Calculations on BaYbAsCl (R3m) with r2SCAN+rVV10 yield a volume of 29.6 Å³ per atom. Calculations on NaRb2P (P63/mmc) ((0001) in-plane biaxial strain of +0.75%) with PET-OMAD-S (machine-learned potential) yield a volume of 33.3 Å³ per atom. With r2SCAN meta-GGA, we obtain for ScBaO2F (P4/mmm) a volume of 14.4 Å³ per atom. With CHGNet 0.3.0+D3(BJ) (machine-learned potential), we obtain for GaSF (R3m) (external pressure of 6 GPa) a volume of 17.2 Å³ per atom. With PET-OMat-S (machine-learned potential), we obtain for AgRbSeTe2 (C2/c) a volume of 35.0 Å³ per atom. With rVV10, we obtain for C5Bi4 (R3c) a volume of 19.3 Å³ per atom. With r2SCAN+rVV10, we obtain for GeAs3 (R-3m) a volume of 21.4 Å³ per atom. Calculations on Zr2GeTe (P63/mmc) with r2SCAN meta-GGA yield a volume of 23.7 Å³ per atom. Calculations on Ni2Rh4Ti2B (I4/mmm) (uniaxial [110] strain of +2%) with r2SCAN meta-GGA yield a volume of 12.7 Å³ per atom. With r2SCAN meta-GGA, we obtain for PdPbF5 (C2/c) a volume of 14.6 Å³ per atom. With r2SCANh, we obtain for stephanite (Ag5SbS4) a volume of 21.3 Å³ per atom. Experiment gives Ag5SbS4 (Cmc21) a volume of 20.87 Å³/atom (diffraction). Calculations on Zn2Cd2MgSe5 (I-4m2) with r2SCAN meta-GGA yield a volume of 25.8 Å³ per atom. Calculations on In3AlCu2Y6 (I4mm) with r2SCAN+SOC yield a volume of 24.1 Å³ per atom. With vdW-DF2, we obtain for ZnNa2Ge2Se6 (I4/mcm) a volume of 29.3 Å³ per atom. Measurements on it find a volume of 25.62 Å³/atom (293 K, diffraction). With r2SCAN+rVV10, we obtain for Au2GeSeS2 (Cmc21) a volume of 23.6 Å³ per atom. Calculations on Pt3MnO6 (Cmmm) with r2SCAN+rVV10 (remark: not the ground state) yield a volume of 11.3 Å³ per atom. With MACE-MPA-0 (machine-learned potential), we obtain for InPd2Ti2Sb (Ama2) (external pressure of 2.5 GPa) a volume of 19.5 Å³ per atom. Calculations on AgFr4Br3 (Cmmm) with MS0 yield a volume of 53.0 Å³ per atom. Calculations on NiAs-type nickel(II) telluride (P63/mmc) with DFT (PBEsol) yield a volume of 17.7 Å³ per atom. When it is measured, the volume is 18.45 Å³/atom (diffraction). With r2SCAN meta-GGA, we obtain for In2AgBa8 (C2/m) a volume of 46.2 Å³ per atom. Calculations on Co6FeMn (Pmmm) with PET-OMat-S (machine-learned potential) yield a volume of 10.3 Å³ per atom. With r2SCAN+rVV10, we obtain for AlNa3K6Sb4 (P63/mmc) a volume of 33.1 Å³ per atom. In experiments on it, the volume is 33.66 Å³/atom (diffraction). With DFT (PBEsol), we obtain for NaInS2 (P3m1) a volume of 23.0 Å³ per atom. In the lab, NaInS2 (R-3m) shows a volume of 20.76 Å³/atom (diffraction). With r2SCAN meta-GGA, we obtain for Ni2VAl (P4/mmm) a volume of 12.0 Å³ per atom. Calculations on In3Cd2Li3 (Immm) with r2SCAN+rVV10 yield a volume of 20.1 Å³ per atom. With r2SCAN+SOC, we obtain for HfTi3CN3 (P4mm) a volume of 10.3 Å³ per atom. Calculations on Ti3Pt (Pm-3n) with EAM (force field) yield a volume of 17.2 Å³ per atom. Experiment gives Ti3Pt (Pm-3n) a volume of 15.91 Å³/atom (diffraction). With vdW-DF3-opt1, we obtain for Y2H2SeS3 (Pm) (uniaxial [010] strain of -1.5%) a volume of 21.1 Å³ per atom. With MACE-MPA-0 (machine-learned potential), we obtain for HgMnSSe (P3m1) (remark: not the ground state) a volume of 26.7 Å³ per atom. Calculations on PbFCl-type lanthanum oxychloride with r2SCAN meta-GGA yield a volume of 19.6 Å³ per atom. Experiment gives LaOCl (P4/nmm) a volume of 19.47 Å³/atom (293 K, diffraction). With r2SCAN+U+rVV10, we obtain for VInHgI6 (P312) a volume of 36.5 Å³ per atom. With r2SCAN meta-GGA, we obtain for ZnAg4Ba5 (P4/mmm) a volume of 34.0 Å³ per atom.